Formula	Symmetry	Case	lab value	Functional	Result
CdCsP2Pd4	#123	-	-	r2SCAN	magnetic moment per atom 0.00 Bohr magnetons per atom
Ge2Sb2Se5	P-3m1	sheet, 2 layers	-	LDA	cleaving energy 0.27 J/m^2
CrB-type niobium monoboride	-	-	volume 11.39 Å³/atom (diffraction)	r2SCAN	volume per atom 11.4 Å³ per atom
HfMg6O8	#225	-	-	r2SCAN	total (electronic + ionic) dielectric constant 11.6